DFT results

Formula & Space group & Case & Method & Remark & Result \\
\hline
Ru$_2$SrBaSi$_2$ & P4mm & - & r2SCAN+rVV10 & - & energy above the convex hull 2 meV/atom; E$_{coh}$ per atom 5.15 eV/atom; density 4.99 g cm⁻³ \\
GaLa$_5$Te$_4$ & I4/m & - & r2SCAN+rVV10 & metallic, and in good metals electrons carry most of the heat & B/G ratio 1.89; longitudinal wave velocity 3.92 km s⁻¹; transverse sound velocity 2.18 km s⁻¹; mean sound velocity v$_m$ 2.43 km s⁻¹; Debye temp. 225 K; amorphous limit of the lattice thermal conductivity 0.44 W/(m·K) \\
InCu$_5$ & P-6m2 & - & PET-MAD-S 1.6 (machine-learned potential) & - & formation energy per atom 0.2 eV/atom \\
bytízite (Cu$_3$SbSe$_3$) & - & Sb-on-Cu antisite, 4c site (0.21, 0.25, 0.05), most favorable growth conditions for this defect & r2SCAN with HSE06 band edges & further charges may be stable & formation energy in the -4 charge state with the Fermi level at the valence band maximum 6.89 eV \\
Cr$_2$Ca$_3$Si$_4$O$_{14}$ & C2/c & - & r2SCAN+U & - & B/G ratio 2.17; longitudinal wave velocity 7.22 km s⁻¹; transverse sound velocity 3.86 km s⁻¹; mean sound velocity v$_m$ 4.31 km s⁻¹; Debye temp. 567 K; amorphous limit of the lattice thermal conductivity 1.6 W/(m·K) \\
Ga$_4$Zn$_2$Ba$_3$ & P-62m & - & DFT (r2SCAN) & - & density 5.28 g cm⁻³; E$_{hull}$ (compound itself excluded from the hull) 28 meV/atom; E$_{coh}$ per atom 2.71 eV/atom; electronic density of states at the Fermi level N(E$_F$) 0.43 per eV per atom \\
Pd$_4$HfSc & C2/m & - & DFT (r2SCAN) & - & σ$_{abs}$/V for a small spherical nanoparticle in water at λ = 400–700 nm 15 μm²/μm³; σ$_{abs}$/V for a small spherical nanoparticle in water at λ = 700–1350 nm 8.9 μm²/μm³ \\
Gd$_2$LiSiB$_3$O$_{10}$ & P2$_1$ & - & PBEsol ΔSCF, scaled to measurement & - & predicted lowest Ce³⁺ 4f → 5d excitation energy 3.41 eV \\
PtSeS & P3m1 & - & r2SCAN+rVV10 & - & formation energy per atom -0.4 eV/atom \\
Ga$_2$PdIr & P4/mmm & - & DFT (r2SCAN) & - & wavelength of the dip in reflectivity 700 nm; reflectance at the dip 47 % \\
Ga$_2$La & I4$_1$/amd & - & DFT (r2SCAN) & - & rigidity modulus 52.7 GPa; modulus of elasticity in tension 128 GPa; transverse contraction ratio 0.21; density 6.48 g cm⁻³; bulk modulus B 73.2 GPa; universal anisotropy index (5G_V/G$_R$ + K$_V$/K$_R$ − 6) 0.31 \\
Nd3FeGaS7 & P63 & - & DFT (r2SCAN) & 4f levels left out; 4f moments left out & rate of change of the band gap with pressure -12.8 meV/GPa; calculated volume deformation potential of the band gap a$_V$ 0.80 eV; calculated dE_g^dir/d ln V 0.24 eV; normalized volume derivative of the magnetic moment, (V/M)(dM/dV) 0.16; bulk modulus B 62.5 GPa \\
Al$_3$NbZr$_4$ & P4/mmm & - & DFT (r2SCAN) & - & real part of the dielectric function at 633 nm 2.7; ε$_2$ at 633 nm 29 \\
Cr2(PO4)I & P21/c & - & r2SCAN+U & - & average partial charge on chromium by Bader partitioning 1.45 e; average partial charge on phosphorus by Bader partitioning 3.89 e; average partial charge on oxygen by Bader partitioning -1.54 e; average partial charge on iodine by Bader partitioning -0.63 e \\
Y$_3$NTe$_3$ & P2$_1$/c & - & r2SCAN+rVV10 & - & EFG tensor eigenvalue V$_{zz}$ for N 0.86 ×10²¹ V/m²; quadrupole asymmetry parameter for nitrogen 0.26; unsigned quadrupole coupling constant (QCC) of N 0.424 MHz; highest N NQR frequency 0.345 MHz \\
Ge8Se7S & P-1 & - & r2SCAN+rVV10 & - & mean atomic volume 23 A^3/atom \\
RbPd2Se3 & R-3m & - & r2SCAN+rVV10 & - & average Bader volume of Rb 28.2 Å^3; average Bader volume of Pd 18.7 Å^3; average Bader volume of Se 29.9 Å^3 \\
MgCaSi$_2$ & Pnma & - & DFT (r2SCAN) & - & density of electronic states at ε$_F$ 0.19 per eV per atom \\
Al$_2$ZnTi$_6$ & C2/m & - & DFT (r2SCAN) & - & Fermi-level DOS projected onto Ti 3d orbitals (per eV per Ti atom) 0.73; Fermi-level DOS projected onto Zn 3d orbitals (per eV per Zn atom) 0.009; Fermi-level DOS projected onto Al 3p orbitals (per eV per Al atom) 0.15 \\
Cu$_7$Mg$_2$Y$_3$ & R-3m & - & DFT (r2SCAN) & - & reflectivity (450 nm) 47 %; reflectivity (550 nm) 61 %; reflectivity (633 nm) 67 %; reflectivity (650 nm) 68 % \\
TaSc$_4$N$_5$ (010) surface & Immm & - & DFT (r2SCAN) & - & adsorption energy of intact N$_2$ (r²SCAN) -0.44 eV \\
Hg$_2$Cd$_5$S$_6$Se & Imm2 & uniaxial strain ε = -2% along [100] & DFT (PBEsol) & without LO-TO splitting & top zone-centre optical mode 288 cm^-1 \\
LiPrPtSn & F-43m & - & DFT (r2SCAN) & - & tin 5p occupation number per atom 3.1; occupied Sn 5p band centre relative to the VBM -2.31 eV \\
Y2Mo3O12 & P-421m & N on O's site, site 4e at 0.37 0.87 0.69, in the growth that favours it most & r2SCAN with HSE06 band edges & - & formation energy in the +1 charge state with the Fermi level at the valence band maximum 2.58 eV; formation energy in the 0 charge state with the Fermi level at the valence band maximum 3.52 eV; formation energy in the -1 charge state with the Fermi level at the valence band maximum 5.92 eV \\